crystal	symmetry	system	observed	functional	remark	result
In6AlGa3P10	C2	-	-	LDA	doubtful: it includes the strain energy of another functional's geometry	formation energy from the elements -0.29 eV atom⁻¹
MnH2I4	P-1	-	-	r2SCAN+U+rVV10 shifted to the HSE06 gap	-	long-wavelength index of refraction 2.09; high-frequency dielectric constant 4.37; refractive index n (λ = 589 nm) 2.18; long-wavelength birefringence 0.365; optical birefringence at 589 nm 0.433; constringence 17
Y2Pt4GaGe3	P-4m2	-	-	r2SCAN	-	nearest-neighbour Pt–Ge distance 2.41 Å; nearest-neighbour Pt–Ga distance 2.51 Å; nearest-neighbour Y–Ge distance 3.23 Å
Sc5As4Se	I4/m	-	-	PBEsol	-	ρ(300 K) for 8 nm × 8 nm wire 32.1 uOhm cm
Li3ScAs2	P-3m1	-	-	HSE06	-	calculated minimum direct band gap 1.35 eV; calculated band gap in the presence of spin-orbit coupling 0.24 eV; calculated smallest direct gap including spin–orbit coupling (SOC) 1.30 eV
RbCdRuBr6	C2	-	-	r2SCAN+rVV10	-	avg. Bader charge (Rb) 0.86 e; avg. Bader charge (Cd) 1.07 e; avg. Bader charge (Ru) 0.97 e; avg. Bader charge (Br) -0.48 e
MgCdHg2Se4	P3m1	ordered P3m1 structure with 40% unlike-atom pairs	-	r2SCAN	-	cell volume per atom 28.6 Å^3/atom
YSc3Pt4	P4/mmm	-	-	r2SCAN	-	absorptive part of the interband relative permittivity at 0.5 eV 14; absorptive part of the interband relative permittivity at 0.75 eV 4.7; absorptive part of the interband relative permittivity at 1 eV 5.4; absorptive part of the interband relative permittivity at 1.25 eV 11; absorptive part of the interband relative permittivity at 1.5 eV 9.6; absorptive part of the interband relative permittivity at 2 eV 7.8
Cr3Te4	C2/m	-	bulk modulus = 43 GPa (powder, synchrotron XRD in diamond anvil cell to 30 GPa)	r2SCAN+rVV10	-	bulk modulus 57 GPa
Pd20Ag3P6	Fm-3m	-	-	r2SCAN	-	formation energy from the elements -0.45 eV atom⁻¹
bcc niobium	-	Al substitutional, site fraction 1/32	-	HSE06	-	DOS near EF (about ±0.4 eV) 1.110 states/eV per atom
CuAg3Br2Cl6	Cm	-	-	optB88-vdW	doubtful: it includes the strain energy of another functional's geometry	formation energy from the elements -0.61 eV atom⁻¹
Cs2RbGe2Br7	C2/m	-	-	r2SCAN+rVV10	-	number of electrons in occupied 5p states per Cs atom 6.0; occupied Cs 5p band center relative to the valence band maximum -8.46 eV; number of electrons in occupied 4p states per Rb atom 6.0; occupied Rb 4p band center relative to the valence band maximum -11.20 eV; number of electrons in occupied 4s states per Ge atom 1.9; occupied Ge 4s band center relative to the valence band maximum -7.00 eV
NaCdAlF6	Pnma	-	-	r2SCAN	-	square root of the a-axis mean-square displacement of Na at 298 K 0.136 Å; rms vibrational amplitude of Na in the b direction at 298 K 0.128 Å; root-mean-square displacement of sodium along the c axis at 298 K 0.124 Å; square root of the a-axis mean-square displacement of Cd at 298 K 0.092 Å; rms vibrational amplitude of Cd in the b direction at 298 K 0.083 Å; root-mean-square displacement of cadmium along the c axis at 298 K 0.105 Å
Sc5Bi3	P63/mcm	-	-	r2SCAN	-	ρλ product along the least favorable axis 40.7 ×10⁻¹⁶ Ω m²; degree of spin polarization of the current 35 %
Rb2NaGaF6	Fm-3m	-	-	r2SCAN	-	nearest-neighbour Ga–F distance 1.90 Å; nearest-neighbour Na–F distance 2.29 Å; nearest-neighbour Rb–F distance 2.97 Å
Ni3O(OH)4	P-3m1	-	-	r2SCAN+U+rVV10	the magnetic order is undecided	magnetization M 0.00 μB per atom
perovskite lanthanum rhodate	-	mobile holes (h⁺)	-	HSE06 + spin-orbit coupling	-	thermoelectric power (TEP) at room temperature with doping of 1e+18 per cubic centimetre 600 uV/K; thermoelectric power (TEP) at room temperature with doping of 1e+19 per cubic centimetre 402 uV/K; thermoelectric power (TEP) at room temperature with doping of 1e+20 per cubic centimetre 214 uV/K; thermoelectric power (TEP) at room temperature with doping of 1e+21 per cubic centimetre 81 uV/K
non-crystalline Al–La–Hf–Lu–O (13 at.% Al, 9.9 at.% La, 9.5 at.% Hf, 5.7 at.% Lu and 61.9 at.% O)	-	-	-	r2SCAN	a learned potential made the glass	static dielectric constant ε0 16.452
Sr3Si2P4	C2/c	-	-	HSE06	-	calculated band-gap energy 1.56 eV
La4SnSbTe2	P2/m	-	-	MACE-MPA-0 (machine-learned potential)	-	formation energy from the elements -1.37 eV atom⁻¹
BaAuSn	Pnma	-	-	PET-OMat-S (machine-learned potential)	-	Hill shear modulus 14.57 GPa; E_VRH 38.97 GPa; ν (Hill average) 0.337; longitudinal wave velocity of the polycrystalline aggregate 2.646 km s⁻¹; isotropic aggregate VS 1.311 km s⁻¹; θD^el 141.7 K
BaMnF6	R-3	-	-	r2SCAN+U	-	onset of opposite-spin states below the top of the valence band 0.27 eV; opposite-spin CBM relative to the overall CBM 0.67 eV
As2Se3 (arsenic triselenide)	P21/m	(2 0 1) surface plane, terminated by half a plane of As16Se18, with 3 Se beneath	-	r2SCAN+rVV10	-	surface energy γ 0.33 J m⁻²